Calculations on a two-dimensional (2D) nanosheet of HfSbSe4 (No. 12) (1 layer) with DFT-r2SCAN yield a computed band gap of 0.00 eV.
Calculations on vacancy-ordered double perovskite Cs2TeCl6 (Fm-3m) with DFT-HSE06 yield a computed band gap of 3.29 eV. Experiment gives it an optical gap of 3.15 eV (powder, 300 K, UV-vis absorption).
Calculations on Rb3YNp2Se6 (No. 12) with DFT-HSE06 yield a computed band gap of 1.67 eV.
With DFT (LDA), we obtain for Sc5Co4Ga (No. 123) a computed band gap of 0.00 eV.
Calculations on AlCr4S8 (F-43m) with DFT-HSE06 yield a computed band gap of 0.00 eV.
Calculations on SrCuPb (No. 194) (on the lattice of SrCuGe) with HSEsol yield a computed band gap of 0.00 eV.
Calculations on GeSiN2O (No. 9) with LDA+U yield a computed band gap of 3.96 eV.
With DFT-HSE06, we obtain for γ-manganese oxyhydroxide (No. 14) a computed band gap of 3.24 eV.
Calculations on a two-dimensional (2D) nanosheet of ordered HfS1.5Te0.5 (No. 6) (2 layers) with HSE06+D3 yield a computed band gap of 0.45 eV.
Calculations on Cs4VS4 (No. 137) with DFT-HSE06 yield a computed band gap of 1.89 eV.
Calculations on ordered SrSn0.5Ge0.5Se2 (No. 10) with r²SCAN+rVV10 yield a computed band gap of 1.23 eV.
With DFT-HSE06, we obtain for Li3YS3 (No. 148) a computed band gap of 3.98 eV.
With DFT-r2SCAN, we obtain for TaIrCo2 (Amm2) a computed band gap of 0.00 eV.
With GW (G0W0 from r²SCAN), we obtain for γ-calcium orthogermanate a computed band gap of 6.49 eV.
Calculations on Mg2ZnAs2 (No. 156) with G0W0 with spin-orbit coupling yield a computed band gap of 1.34 eV.
With DFT-HSE06, we obtain for KMgNiIO6 (P312) a computed band gap of 3.98 eV.
Calculations on Bi4SiSe7 (P-3m1) with DFT-HSE06 yield a computed band gap of 0.80 eV.
With DFT-HSE06, we obtain for C6H6BrClKNO3S (P21/c) a computed band gap of 4.19 eV.
Calculations on Pu2InGe (No. 123) with DFT (LDA) (remark: not the ground state) yield a computed band gap of 0.00 eV.
Calculations on Ba2CaYCo8O14 (No. 1) with DFT-HSE06 yield a computed band gap of 2.05 eV.
Calculations on CaHgGa2Br8 (No. 148) with DFT-HSE06 yield a computed band gap of 2.88 eV.
With DFT-r2SCAN, we obtain for Cs2In7Sb (No. 115) a computed band gap of 0.00 eV.
Calculations on CuCl3 (No. 12) with PBE0 (remark: not the ground state) yield a computed band gap of 1.98 eV.
With HISS, we obtain for La3AuGa2 (P4/mmm) a computed band gap of 0.00 eV.
With DFT-HSE06, we obtain for MgRu2Sn (No. 225) a computed band gap of 0.00 eV.
Calculations on Cu2ZnSiSeS3 (Cm) with DFT-r2SCAN yield a computed band gap of 1.44 eV.
With DFT-PBEsol, we obtain for NaAg2AlCl6 (No. 146) (+2.4% biaxial strain in the (10-10) plane, other dimensions held) a computed band gap of 2.39 eV.
Calculations on SrMgCdCl6 (No. 163) with DFT-HSE06 yield a computed band gap of 5.86 eV.
With DFT-HSE06, we obtain for CuCr3TeS4 (No. 33) a computed band gap of 0.44 eV.
With DFT-HSE06, we obtain for Tl3PuBr8 (C222) a computed band gap of 0.00 eV.
With DFT-r2SCAN, we obtain for Ni4RhZn5 (P4/mmm) a computed band gap of 0.00 eV.
Calculations on Rb2Te2 (P-62m) with DFT-HSE06 yield a computed band gap of 1.20 eV.